1. Ni3N (nickel nitride) [R-3c, rhombohedral]: r2SCAN meta-GGA net magnetic moment 0.00 μB per atom
2. Na2BiTaO6 [R3]: r2SCAN+rVV10 calculated band gap 1.86 eV
3. Sr2ScSbO6 [Fm-3m]: r2SCAN meta-GGA density 5.55 g/cm³, energy above competing phases 14 meV/atom, cohesive energy 5.67 eV/atom [measured: Sr2ScSbO6 (tetragonal): density 5.49 g/cm³]
4. NaInO2 (sodium indate) [R-3m, rhombohedral], uniaxial strain ε = +1% along [0001]: DFT (PBEsol) (remark: doubtful) hole mass (harmonic mean over directions) 1.424 m_e
5. Na2GeO3 (sodium germanate) [Ama2, orthorhombic]: r2SCAN+rVV10 volume 16.7 Å³ per atom [measured: Na2GeO3 (Cmc21): volume 13.83 Å³/atom (diffraction)]
6. GaScO3 [P3m1, trigonal], lattice parameters set to AlScO3 values: GW (G0W0@PBE) calculated smallest direct gap 3.630 eV
7. AsTeI [C2/m, monoclinic]: r2SCAN+D4 density 5.62 g/cm³, energy above competing phases -28 meV/atom
8. TiAl3 (titanium trialuminide) [I4/mmm, tetragonal]: r2SCAN meta-GGA formation energy -0.44 eV per atom [measured: TiAl3 (γ, I4/mmm): formation enthalpy -142.3 kJ/mol]
9. MgAlPS [Pmc21]: r2SCAN meta-GGA net magnetic moment 0.00 μB per atom
10. Zr2N [P42/mnm, tetragonal], Nb-on-Zr substitution, 25% Nb substitution: AM05 density of states within about 0.4 eV of the Fermi level 0.468 states/eV per atom
11. LiLaCdSb2 [Cmc21, orthorhombic]: r2SCAN+rVV10 net magnetic moment 0.00 μB per atom
12. SrAgGe [P63/mmc]: r2SCAN+rVV10, from the Fermi surface mean plasma frequency 4.25 eV